Computed values

hexagonal cesium cadmium bromide, uniaxial strain ∥ [11-20]: -1% by DFT (PBE) => cell parameter a 7.898 angstrom, c-axis lattice parameter 6.919 angstrom, density 4.339 g/cm^3, average nearest-neighbor distance ⟨d_NN⟩ 3.034 angstrom, shortest Cd nearest-neighbour distance 2.813 angstrom, longest Cd bond length in the first coordination shell 2.820 angstrom [experimental value: unstrained CsCdBr3 (P63/mmc): a = 7.681, c = 6.726 Å; unstrained CsCdBr3 (hexagonal, P63/mmc): density = 4.77 g/cm³]
Ca2AsI (R-3m, rhombohedral) by DFT (PBEsol) => cell parameter a 4.334 angstrom, c-axis lattice parameter 22.05 angstrom, density 3.916 g/cm^3, average nearest-neighbor distance ⟨d_NN⟩ 3.004 angstrom, average nearest-neighbor distance around As (CN = 6) 2.887 angstrom [experimental value: a = 4.397 Å]